Sr2Ni2Zn15 in R-3m by r²SCAN => intraband plasma frequency 3.87 eV, RMS Fermi velocity 5.52 ×10⁵ m/s, ρ·λ 19.4 ×10⁻¹⁶ Ω m², minimum plasma frequency 3.47 eV, ħω_p (max) 4.57 eV, best-axis ρλ 14.7 ×10⁻¹⁶ Ω m²
Pt7AlGe2 in I4/mmm by PET-OMat-S (machine-learned potential) => bulk modulus K 187 GPa
ordered NaSnBr1.5Cl1.5 in R3 by r2SCAN+rVV10 => bulk modulus K 12 GPa
Zr2RhGa8 in P4/mmm by r²SCAN => bulk modulus K 112 GPa
C8H9NO4S in P-1 by r2SCAN+rVV10 => ratio of bulk to shear moduli (K/G) 2.37, v_l 3.44 km s⁻¹, transverse elastic wave velocity v_t 1.79 km s⁻¹, mean sound velocity v_m 2.00 km s⁻¹, Debye temperature (Θ_D) 279 K, minimum lattice thermal conductivity 0.86 W/m-K
Y8GeP3Te3 in R-3m by r2SCAN+rVV10 => n(Y 4d) per atom summed over filled states 2.1, n(Ge 4s) per atom summed over filled states 1.4, normalized first moment of the occupied Ge 4s projected density of states about E_F -8.28 eV, n(Ge 4p) per atom summed over filled states 3.3, normalized first moment of the occupied Ge 4p projected density of states about E_F -1.79 eV, n(P 3p) per atom summed over filled states 4.0
Na4Ge2Si3O12 in R-3c by r²SCAN => magnetic moment 0.00 μB per atom
BaSn0.238Ti0.762O3 in Pm-3m, random alloy by r²SCAN => formation enthalpy -3.18 eV/atom
CuCd4O5 in I4/m by r2SCANh => calculated lowest direct bandgap 1.71 eV, ρ_calc 8.05 g/cm³, formation energy with respect to competing phases 75 meV atom⁻¹
α-strontium metasilicate in C2/c by harmonic phonons in HSE06 (as a correction to r2SCAN's) => 1D u_rms (O, 298 K, HSE06) 0.096 Å, O-projected mean phonon frequency ⟨ω⟩ from HSE06 479 cm-1
TiNbC2 in R-3m by r²SCAN => average volume per atom 10.7 Å^3/atom
Al(OH)2Cl·2H2O in C2/c by r2SCAN+rVV10 => phonon free energy F_ph(50 K) 191 meV atom⁻¹, phonon free energy F_ph(100 K) 190 meV atom⁻¹, phonon free energy F_ph(200 K) 183 meV atom⁻¹, phonon free energy F_ph(298 K) 172 meV atom⁻¹, phonon free energy F_ph(600 K) 113 meV atom⁻¹, phonon free energy F_ph(1000 K) -9 meV atom⁻¹
Li4Dy3ScSe8 in R-3m by r²SCAN => valence-band separation E_v1 − E_v2 0.00 eV
Ba2SbI in R-3m by r2SCAN+rVV10 => modulus of elasticity in shear 13.6 GPa, elastic modulus 34.2 GPa, ν 0.26, ρ_calc 4.81 g/cm³, bulk modulus 23.3 GPa, universal anisotropy 1.1
Ca2RuGa3 in P63/mmc by r²SCAN (remark: metallic, and in good metals electrons carry most of the heat) => ratio of bulk to shear moduli (K/G) 1.55, v_l 4.95 km s⁻¹, transverse elastic wave velocity v_t 2.91 km s⁻¹, mean sound velocity v_m 3.23 km s⁻¹, Debye temperature (Θ_D) 359 K, minimum lattice thermal conductivity 0.84 W/m-K
Y2GeCl2 in R-3m by r2SCAN+rVV10 => basal-plane hole effective mass 0.69 m0, effective mass of holes in the c direction 20 m0
CoSbS2 in R-3m by r²SCAN => bulk modulus K 95 GPa
PtSbSe4 in C2/m by r2SCAN+rVV10 => partial DOS of Pt 5d states at E_F per eV and Pt atom 0.31, partial DOS of Sb 5s states at E_F per eV and Sb atom 0.57, partial DOS of Sb 5p states at E_F per eV and Sb atom 0.056, partial DOS of Se 4p states at E_F per eV and Se atom 0.60
RbBaTiTaO6 in Cmc2_1 by r²SCAN (remark: without LO-TO splitting) => highest-frequency Γ mode without LO–TO splitting 847 cm-1
CdO in P63/mmc by PBEsol => average DOS within approximately ±0.4 eV of the Fermi level 0.271 states/eV per atom
tantalum dioxide (100) [P4_2/mnm] deposited on silicon nitride (10-10) [P6_3/m] by r2SCAN+rVV10 => smallest cross-interface atomic separation 1.63 Å, interface dipole -1.46 eV
amorphous SiGeOx (Si:Ge = 87:13) by r2SCAN+rVV10 (remark: a learned potential made the glass; the cells have voids) => harmonic c_V at 500 K 0.895 J/g·K, harmonic c_V at 600 K 0.954 J/g·K
ordered Mg0.5Zn0.5S in Cm by r²SCAN => n(Zn 3d) per atom summed over filled states 10, VBM-referenced center of mass of the occupied Zn 3d partial DOS -5.64 eV, n(S 3p) per atom summed over filled states 5.4, VBM-referenced center of mass of the occupied S 3p partial DOS -1.87 eV
Rh2CoPb in I4/mmm, [001], [100] shear strain component = +4.5% by r²SCAN => average DOS within approximately ±0.2 eV of the Fermi level 0.372 states/eV per atom, Fermi velocity averaged over the Fermi surface 5.821 10⁵ m/s, spin polarisation near the Fermi level -12.04 %, max. atomic spin moment m_s 2.111 μ_B, E(ε) − E(0) 7.817 meV atom⁻¹, shear component of the stress tensor 3.622 GPa
Ni2Sb3Te in Pm by r²SCAN => average Bader volume per Ni atom 13.8 Å³, average Bader volume per Sb atom 24.9 Å³, average Bader volume per Te atom 27.0 Å³
amorphous SiO2/largely crystalline HfO2 with a layer of Al-Ce oxide containing 50% Al and 50% Ce at a coverage of 10.9×10¹⁴ cations/cm² by r2SCAN with HSE06's opening (remark: a learned potential made the glass; this method failed its lab check) => calculated band gap of the slab 2.591 eV
BiNiIrO6 in P4_2nm by r2SCAN+U => ratio of bulk to shear moduli (K/G) 2.19, v_l 5.59 km s⁻¹, transverse elastic wave velocity v_t 2.98 km s⁻¹, mean sound velocity v_m 3.33 km s⁻¹, Debye temperature (Θ_D) 437 K, minimum lattice thermal conductivity 1.2 W/m-K
SrBi2S4 in R-3m by r2SCAN+rVV10 shifted to the HSE06 gap => calculated absorption onset relative to the band gap 0.40 eV, direct-transition absorption onset at α = 10 × 10⁴ cm⁻¹ 2.83 eV, direct optical absorption coefficient α at λ = 589 nm 0.60 per μm, η_max of an ideal 0.5 μm thick solar cell (direct transitions only) 15.9 %
molybdenum disilicide (001) [I4/mmm] deposited on Ti3Se4(10-10) [P6_3/m], fit 2 by r2SCAN+rVV10 => smallest cross-interface atomic separation 2.41 Å, Φ(MoSi2) − Φ(Ti3Se4) 0.966 eV
half-Heusler MgPdSb by r²SCAN => largest phonon frequency in the Brillouin zone 232 cm-1, first moment of the normalized phonon density of states 150 cm-1, Debye temperature θ_D from the average phonon frequency 288 K, largest phonon band gap 62 cm-1, vibrational zero-point energy 27.9 meV atom⁻¹, specific heat c_v at 298 K 0.282 J/g·K; vs experimental value: Debye temperature = 282 K (polycrystal, calorimetric, low-temperature heat capacity)
Mn2Fe3AlS8 in R-3m by PBEsol => average volume per atom 15.7 Å^3/atom
Sc4PS4 in I4/m by r²SCAN => EFG V_zz (S) -2.26 ×10²¹ V/m², asymmetry parameter of the electric field gradient at S 0.02, magnitude of the S quadrupole coupling constant 3.80 MHz, highest-frequency S NQR line 1.90 MHz